Simulation summary

monoclinic Mg₂ZnS₃(010) surface in Cc, monoclinic, terminated by MgZnS₂ over Mg₂S₂, from the bulk band edges
functional: DFT-HSE06
surface electron affinity (EA): 2.97 eV

vaterite lutetium orthoborate in C2/c, monoclinic
functional: DFT-r2SCAN
cell volume per atom: 10.5 Å³/atom
experiment: LuBO3 (R-3c): volume = 11.31 Å³/atom (diffraction)

Co6Sn4B in P63/mmc
functional: DFT-r2SCAN
magnitude of m_s(Co) with SOC: 0.62 μ_B

monoclinic ZrFe₂Pd₈ in C2/m, monoclinic
functional: DFT-r2SCAN
ρλ product along the least favorable axis: 23.9 ×10⁻¹⁶ Ω m²
degree of transport spin polarisation: 29 %

tetragonal PrSF in P4/nmm, tetragonal
functional: DFT-r2SCAN
averaged Pr self-IFC: 156 N/m
averaged S self-IFC: 113 N/m
averaged F self-IFC: 80 N/m

AsTe in P-1, at 300 K
functional: r2SCAN+rVV10
κ_ph: 0.87 W m⁻¹ K⁻¹
lattice contribution to thermal conductivity in the isotopically pure limit: 0.88 W m⁻¹ K⁻¹
lattice thermal conductivity κ_L for 100 nm grains: 0.71 W m⁻¹ K⁻¹
lattice thermal diffusivity: 0.68 mm²/s
isochoric heat capacity Cv: 1.28 MJ/(m³ K)
mode-heat-capacity-weighted average anharmonic linewidth as a percentage of frequency: 3.4

YPd2Ag in P4/mmm
functional: DFT-r2SCAN
partial DOS of Y 4d states at E_F per eV and Y atom: 0.26
partial DOS of Pd 4d states at E_F per eV and Pd atom: 0.19
partial DOS of Ag 4d states at E_F per eV and Ag atom: 0.069

Hf2NiRuSb2 in I-42d
functional: DFT-r2SCAN
Hf-projected mean phonon frequency: 127 1/cm
Ni-projected mean phonon frequency: 196 1/cm
Ru-projected mean phonon frequency: 195 1/cm
Sb-projected mean phonon frequency: 155 1/cm